DFT results

PtMg2Ba (space group #160) was studied in MACE-MPA-0 (machine-learned potential), where its bulk modulus B_0 equals 37 GPa. In experiments on YSb (Fm-3m), the bulk modulus is 66 GPa (NaCl type). Within DFT (LDA), rock-salt YSb (space group Fm-3m) is found to have a bulk modulus B_0 of 70 GPa. Ni12Hf2P7 (space group #174) was studied in DFT (r2SCAN), where its bulk modulus B_0 equals 210 GPa. TcZn3Cd8Te12 (space group #1) was studied in r2SCAN+rVV10, where its bulk modulus B_0 equals 45 GPa. Ru3Mo (space group #187) was studied in DFT (r2SCAN), where its bulk modulus B_0 equals 315 GPa. Within DFT (r2SCAN), Zn3CuY2 (space group #25) is found to have a bulk modulus B_0 of 76 GPa. Within MACE-MPA-0 (machine-learned potential), Ti2TaPb3O9 (space group #164) is found to have a bulk modulus B_0 of 159 GPa. In the lab, BaSO4 (barite-type orthorhombic, Pnma) shows a bulk modulus of 58.6 GPa (powder, 300 K, high-pressure x-ray diffraction). barium sulfate (space group #141) was studied in PET-OMat-S (machine-learned potential), where its bulk modulus B_0 equals 52 GPa. Within PET-OMat-S (machine-learned potential), NiK2Te2 (space group #12) is found to have a bulk modulus B_0 of 24 GPa. Within r2SCAN+U, MnGeS3O12 (space group #161) is found to have a bulk modulus B_0 of 67 GPa. Within DFT (r2SCAN), ordered Zr0.5Ti0.5Au2 (space group #123) is found to have a bulk modulus B_0 of 158 GPa. CoFeLaP2 (space group #119) was studied in DFT (r2SCAN), where its bulk modulus B_0 equals 135 GPa. SnNi10P3 (space group #164) was studied in DFT (r2SCAN), where its bulk modulus B_0 equals 206 GPa. AgCdYCa (space group #216) was studied in hybrid DFT (HSE06), where its bulk modulus B_0 equals 47 GPa. Within r2SCAN+U, NbCrBa2O6 (space group #194) is found to have a bulk modulus B_0 of 149 GPa. HgZn2S2Se (space group R3m) was studied in DFT (PBEsol), where its bulk modulus B_0 equals 65 GPa. PdTi5 (space group #123) was studied in DFT (PBEsol), where its bulk modulus B_0 equals 130 GPa. Within DFT (r2SCAN), Be6Ir7U4 (space group #229) is found to have a bulk modulus B_0 of 155 GPa. Ru2ThSi2 (space group #139) was studied in DFT (r2SCAN), where its bulk modulus B_0 equals 175 GPa. Within r2SCAN+D3(BJ), AgSr4As (space group #10) is found to have a bulk modulus B_0 of 19 GPa. NbHfGe2 (space group #166) was studied in PET-MAD-S 1.6 (machine-learned potential), where its bulk modulus B_0 equals 139 GPa. Within PET-OMat-S (machine-learned potential), HgCdSeTe (space group P-4m2) is found to have a bulk modulus B_0 of 38 GPa. Within DFT (PBEsol), Y8C3N (space group R-3m) is found to have a bulk modulus B_0 of 68 GPa. Within DFT (r2SCAN), Y5Ge2Bi (space group I4/mcm) is found to have a bulk modulus B_0 of 64 GPa.